First-principles data

r2SCAN+U run on SrAcCoO4 [Ama2] finished: site moments (Co) = 2.02 μB
r2SCAN+rVV10 run on La4SnAsS2 [#10] finished: states at the Fermi level = 0.34 per eV per atom
optB88-vdW+U run on VTe2 [#187], biaxially strained by +1% in the (0001) plane finished: largest spin moment on one atom = 1.967 μB
r²SCAN run on Sr3ZnPdO6 [#167], for T = 300 K finished: frequency below which heat is carried (50%) = 58 cm-1, frequency below which heat is carried (90%) = 218 cm-1
r2SCAN+rVV10 shifted to the HSE06 gap run on Ca3Te2Se [#71] finished: refractive index at 589 nm (along a) = 2.54, refractive index at 589 nm (along b) = 2.53, refractive index at 589 nm (along c) = 2.54
r2SCAN+D3(BJ)-ATM run on LiBiTi2O6 [#99] (remark: without LO-TO splitting) finished: highest zone-center phonon = 812 cm-1
r2SCAN+rVV10 run on Tl2CuCdBr6 [#87] finished: distance to the next valence band of its spin = 0.04 eV
r²SCAN run on Ti3Co4As4 [#6] finished: magnetic moment = 0.0 μB/atom
HSE run on CaCu2Al [P63/mmc], (10-10) surface, 3.6 Å film finished: work function = 3.1 eV
LDA run on YBr3 [R-3] (remark: doubtful: it includes the strain energy of another functional's geometry) finished: formation energy = -2.2 eV/atom [experiment: formation enthalpy = -845.6 kJ/mol (298 K, solution calorimetry in 4 N HX)]
r2SCAN+D3(BJ) run on C2N2S2Se [Pnma], at 1.5 GPa finished: electron effective mass = 0.72 m_e
r2SCAN+U run on La3Al2VO9 [#12] finished: field gradient Vzz (Al) = 0.031 ×10²¹ V/m², field gradient's asymmetry (Al) = 0.77, quadrupole coupling size (Al) = 0.110 MHz, highest NQR line (Al) = 0.030 MHz, field gradient Vzz (V) = -7.83 ×10²¹ V/m², field gradient's asymmetry (V) = 0.02